First-principles data

Formula, Space group, Method, Result, measured
Cu1 S3 Sr1 Zr1, No. 63, r2SCAN, magnetization 0.044 T; P(EF) 64 %, -
Fe1 Ir1 Nb1 Pt1, No. 119, r2SCAN, magnetization 0.56 T; P(EF) -24 %, -
Ca1 Cu4 Rh2, No. 139, r2SCAN, magnetization 0.13 T; P(EF) -4 %, -
Eu1 Mg5 Sb4, No. 164, r2SCAN+rVV10, magnetization 0.30 T; P(EF) 88 %, -
Cs4 Np1 Te8 Y3, No. 166, r2SCAN+rVV10, magnetization 0.074 T, -
Al1 Mn2 Nb1, No. 225, r2SCAN, magnetization 1.01 T; P(EF) 2 %, -
Al1 Ni16 Y2, No. 160, r2SCAN, magnetization 0.31 T; P(EF) -64 %, -
Am1 O9 Sb3, No. 63, r2SCAN, magnetization 0.41 T, -
Zr2Mn3, Fdd2, r2SCAN, magnetization 1.05 T; P(EF) 6 %, -
Am3 Fe4 O12 Sr1, No. 6, r2SCAN+U, magnetization 0.84 T; P(EF) 100 %, -
Cl8 Fe2 Na1 Sr1, No. 12, r2SCAN+U+rVV10, magnetization 0.32 T; P(EF) -100 %, -
Ni1 O6 Pt1 Rh1, No. 163, r2SCAN+U, magnetization 0.12 T; P(EF) -100 %, -
CoRh4Al5, P4/mmm, r2SCAN, magnetization 0.047 T; P(EF) 13 %, -
Co2 O9 Ru1 Sr3, No. 1, r2SCAN+U, magnetization 0.13 T; P(EF) 100 %, -
Cu1 Fr1 Pu1 S3, No. 63, r2SCAN+rVV10, magnetization 0.29 T, -
cubic quadruple perovskite LaMn₇O₁₂, -, r2SCAN, magnetization 1.57 T; P(EF) 100 %, "LaMn7O12 (C2/m): net moment 0.2 μB/atom (a remanent moment, at a low temperature, by magnetisation measurements, on a polycrystal)"
L12 Ni₃Ga, -, r2SCAN, magnetization 0.25 T; P(EF) -59 %, "Ni3Ga (Pm-3m): saturation moment per atom 0.122 μB (doped with 1 at.% Fe; printed per Fe atom, magnetization)"
La2 Mn2 O7, No. 227, r2SCAN+U, magnetization 0.51 T, -
La3 Np2 O10, No. 2, r2SCAN+U, magnetization 0.16 T, -
Ir1 Li1 O6 Pb2, No. 146, r2SCAN, magnetization 0.051 T; P(EF) -53 %, -
Cs2 Hg1 O12 Pu3, No. 2, r2SCAN+U, magnetization 0.14 T, -
Mg2Co3Sn, R-3m, r2SCAN, magnetization 0.61 T; P(EF) 9 %, -
Ca1 F5 Sr1, No. 123, r2SCAN, magnetization 0.13 T; P(EF) -100 %, -
Ti2TaNb, F-43m, r2SCAN, magnetization 0.30 T; P(EF) 29 %, -
Cs1 Hg1 Pu1 Se3, No. 63, r2SCAN+rVV10, magnetization 0.31 T, -
Mg1 Mn4 O8, No. 166, r2SCAN+U, magnetization 0.31 T, -
Cu1 K2 S8 U3, No. 160, r2SCAN+rVV10, magnetization 0.14 T; P(EF) 100 %, -
Pt2NiAl, I4/mmm, r2SCAN, magnetization 0.21 T; P(EF) -56 %, -
Sc5Te4, I4/m, r2SCAN+rVV10, magnetization 0.21 T; P(EF) 29 %, -
Ba4 Cr2 Nb1 S9, No. 150, r2SCAN, magnetization 0.050 T, -
Li4TiIrO6, C2, r2SCAN, magnetization 0.11 T, -
Lu1 Np1 O4, No. 166, r2SCAN, magnetization 0.31 T, -